DFT results

* NbRu₃O₈ in C2/m: SevenNet-l3i5 (machine-learned potential) frequency of the lowest Γ-point optical mode (negative values denote imaginary frequencies) 77.74 1/cm
* TiTaNbPd in F4̄3m: r²SCAN bare intraband plasma frequency ħω_p 3.46 eV, lowest plasmon energy ħω_pl 10.29 eV, αs (opaque sample) 31 %, visible light transmission (VLT) through a 10 nm film 10 %, interband ε2 averaged over 800–2500 nm 74
* RaMgBiH in P3m1: r2SCAN+rVV10 computed minimum direct band gap 2.04 eV, computed Eg (with SOC) 1.37 eV
* (001) CaIrO3-type ferric oxide surface, half a plane of FeO termination above O, from the bulk band edges: HSE surface ionization potential 6.90 eV [experimental value: Fe2O3 (hematite (alpha, corundum type), R-3c): surface ionisation energy 6.6 eV (film, photoelectron spectroscopy)]
* YSc₅In₆ in Immm: r²SCAN magnetic moment 0.00 Bohr magnetons per atom
* NbCo₃B₂ in P6/mmm: r²SCAN Nb 4d PDOS at EF (states/eV/Nb atom) 0.60, Co 3d PDOS at EF (states/eV/Co atom) 0.52, B 2p PDOS at EF (states/eV/B atom) 0.13
* Mg₈LaAg₄ in I4/mmm: r²SCAN unit-cell parameter a 9.906 Å, unit-cell parameter c 5.606 Å
* Co₃Ge in Pm3̄m: r²SCAN P(EF) -48 %
* Fe2IrB in Cmcm: r²SCAN m(Fe) 2.64 μB, m(Ir) 0.44 μB, m(B) -0.16 μB
* Rb₂Tl₃InCl₆ in C2/m: HSE computed minimum direct band gap 3.23 eV, computed Eg (with SOC) 3.07 eV, computed direct gap Eg,dir with spin-orbit coupling included 3.10 eV
* Ca₂PuIr₂ in Immm: r²SCAN magnetic moment 0.00 Bohr magnetons per atom
* Ba₆IrCu₂ in Pnnm: r²SCAN plasma energy ħω_p 1.83 eV, rms electron group velocity at EF 3.29 ×10⁵ m/s, λ × ρ0 52.1 ×10⁻¹⁶ Ω m², lowest free-carrier plasma energy 1.74 eV, largest principal value of ωp 1.92 eV, ρλ product along the best axis 49.3 ×10⁻¹⁶ Ω m²
* Rb₂KVI₆ in R3̄: r2SCAN+U+rVV10 computed E_gap 1.13 eV
* Rh₂Co₃ in I4/mmm: WC ΔEf 0.07 eV/atom
* NbCuZn₁₁ in C2/m: r²SCAN imaginary part of the dielectric constant due to interband transitions at 3 eV 29, imaginary part of the dielectric constant due to interband transitions at 5 eV 6.1
* potassium fluoride in Pm3̄m: r2SCAN shifted to the HSE06 gap static refractive index n(0) 1.45, electronic contribution to the dielectric constant 2.10, n at 589 nm 1.46, V-number 110, direct optical absorption onset E_onset at 1 μm⁻¹ 8.95 eV, computed absorption onset relative to the band gap 0.04 eV [experimental value: KF (Fm-3m): electronic permittivity 1.85; KF (cubic, Fm-3m): refractive index 1.363 (at 589 nm, 298 K)]
* In₃AsP₂ in Cc, selenium dopant on a phosphorus site, Wyckoff position 4a at (0.38, 0.42, 0.13), chemical potentials most favourable to the defect: r2SCAN+rVV10 with HSE06 band edges defect formation energy at mid-gap -0.21 eV
* SnPSe in Pnna, biaxially strained by -3% in the (001) plane: HSE computed Eg^dir 2.375 eV
* InAsP (P content 56.25%)/In₀.₈₁₂₅Ga₀.₁₈₇₅As₀.₃₁₂₅P₀.₆₈₇₅ interface on InAs₀.₁₈₇₅P₀.₈₁₂₅(001): HSE06 + SOC electron barrier from InAs₀.₄₃₇₅P₀.₅₆₂₅ into In₀.₈₁₂₅Ga₀.₁₈₇₅As₀.₃₁₂₅P₀.₆₈₇₅ 0.089 eV, hole barrier from InAs₀.₄₃₇₅P₀.₅₆₂₅ into In₀.₈₁₂₅Ga₀.₁₈₇₅As₀.₃₁₂₅P₀.₆₈₇₅ 0.059 eV, computed Eg(InAs₀.₄₃₇₅P₀.₅₆₂₅) 0.888 eV, computed Eg(In₀.₈₁₂₅Ga₀.₁₈₇₅As₀.₃₁₂₅P₀.₆₈₇₅) 1.036 eV
* alpha-quartz germanium dioxide, silicon dopant on a germanium site: HSE (remark: shallow levels aren't counted) stable charge state for all Fermi levels in the gap 0 e
* C₄H₆ClN₃Zn in P2₁/c: r2SCAN + SOC spin splitting of the valence band 0.00 meV, valence-band linear Rashba/Dresselhaus spin-splitting coefficient 0.00 eV Å, conduction-band spin splitting 0.00 meV, k-linear conduction-band spin-splitting coefficient 0.00 eV Å
* TlHoSe₂ in R3̄m, at T = 600 K: r2SCAN+rVV10 lattice thermal conductivity along the a axis within a single 100 nm grain 0.72 W/mK, intragranular κ_lat along the b axis (grain size 100 nm) 0.72 W/mK, lattice thermal conductivity κL of an individual 100 nm crystallite along the c axis 0.48 W/mK
* BaNi₃Se₄ in P2₁/m: r²SCAN ρ_calc 5.24 g/cc, energy relative to competing phases 81 meV/atom, cohesive energy 4.04 eV/atom
* Mg₅Pt₁₀Si₁₆ in F4̄3m: r²SCAN stiffness coefficient c11 226 GPa, stiffness coefficient c12 99.5 GPa, stiffness coefficient c44 73.7 GPa